Calculated properties

Formula, Space group, Case, measured, Theory, Remark, Result
monoclinic ZrO2, P21/c, O(i)–Ti(Zr) complex, -, r2SCAN meta-GGA, the host may rearrange around Ti_Zr–O_i(-3), binding energy (positive if they attract) (Ti_Zr(-1) + O_i(-2) → Ti_Zr–O_i(-3)) 0.02 eV
ZnIn2Te3Se, P1, "Se on Te's site, site 1a at 0.39 0.36 0.73, in the growth that favours it most", -, r2SCAN+rVV10 with HSE06 band edges, -, formation energy with Fermi level in mid gap 0.03 eV
Ti4O3N(110) slab, Pm-3m, "terminated by half a layer of Ti2O2, with Ti2ON beneath", -, r2SCAN meta-GGA, -, moment within spheres of topmost atoms (Ti) 0.08 μB
Co4NiIr3, C2/m, -, -, r2SCAN meta-GGA, -, elastic constant (C44) 165 GPa; elastic constant (C55) 85.2 GPa; elastic constant (C66) 147 GPa; elastic constant (C15) -41.7 GPa; elastic constant (C25) -5.4 GPa; elastic constant (C35) 44.0 GPa
Ba2Ni5Si4, C2/m, -, -, r2SCAN meta-GGA, -, elastic constant (C44) 32.7 GPa; elastic constant (C55) 31.2 GPa; elastic constant (C66) 14.6 GPa; elastic constant (C15) -5.8 GPa; elastic constant (C25) -12.2 GPa; elastic constant (C35) 5.0 GPa
hexagonal HfB2(10-11)/cubic CaO(100) interface, -, -, -, r2SCAN+rVV10, this method failed a lab check: work of separation, work of separation 0.880 J/m²
Ba2MgBi2, Cmc21, -, -, r2SCAN + SOC, "The undoped crystal's own electrons and holes change the coefficient by 10 μV/K or more up to 10¹⁸ per cm³ at 600 K and up to 10¹⁹ at 900 K, and the second set's often at heavier doping and lower temperature too. Those values hang on the gap, and on giving electrons and holes the same relaxation time. r2SCAN usually makes a gap too narrow. HSE06 gives these bands a gap of 0.47 eV", "undoped conductivity over relaxation time (a, 300 K) 0.00017 ×10¹⁸ per Ω m s; undoped conductivity over relaxation time (a, 600 K) 0.055 ×10¹⁸ per Ω m s; undoped conductivity over relaxation time (a, 900 K) 0.50 ×10¹⁸ per Ω m s; undoped conductivity over relaxation time (b, 300 K) 7.1e-05 ×10¹⁸ per Ω m s; undoped conductivity over relaxation time (b, 600 K) 0.019 ×10¹⁸ per Ω m s; undoped conductivity over relaxation time (b, 900 K) 0.15 ×10¹⁸ per Ω m s"
Ag5BiF8, I-4m2, electrons in the conduction band, -, r2SCAN + SOC, -, Seebeck coefficient at 300 K (doping 1e+18 per cm³) -590 μV/K; Seebeck coefficient at 300 K (doping 1e+19 per cm³) -392 μV/K; Seebeck coefficient at 300 K (doping 1e+20 per cm³) -197 μV/K; Seebeck coefficient at 300 K (doping 1e+21 per cm³) -49 μV/K
Nb4Co5As5, I-4, -, -, r2SCAN shifted to the HSE06 gap, -, calculated onset above band gap 0.18 eV; onset of direct absorption at 10 per μm 2.16 eV; direct absorption at 589 nm 6.8 per μm; efficiency of an ideal solar cell 0.5 μm thick by direct absorption 21.4 %
L21 MnCo2Ge, -, "+1.6% [111] uniaxial strain, lateral dimensions fixed", "MnCo2Ge (Fm-3m): net moment = 1.25 μB/atom (at 5 K, by SQUID magnetometry, on a polycrystal)", WC, -, magnetic moment 1.25 μB per atom
NbS2Cl2(001) slab, C2/m, "S-terminated, with 2 Cl, S and 2 Nb beneath", -, r2SCAN+rVV10, -, cleavage energy 16.4 meV/Å²; tensile surface stress averaged over directions 0.0 N/m
K2Zr(NH2)6, R-3c, -, -, r2SCAN meta-GGA, -, energy above hull 0.0 meV/atom; cohesive energy 3.60 eV/atom; density 2.21 g/cm³
Zr2TiSnS6Se2, Cm, -, -, r2SCAN meta-GGA, doubtful: it includes the strain energy of another functional's geometry, energy of mixing from ZrTiS3Se and ZrSnS3Se in the P3m1 structure 23.70 meV/atom
Ir6SiGe, I-42m, -, -, r2SCAN+SOC, -, density of states within about 0.2 eV of the Fermi level 0.552 states/eV per atom
Cs3AuGe4, Pmmn, "(100) surface, 17.8 Å film", -, vdW-DF3-opt1, -, surface ionization energy 2.70 eV
K7LaIrTa7O24, F222, -, -, r2SCAN meta-GGA, -, volume 12.7 Å³ per atom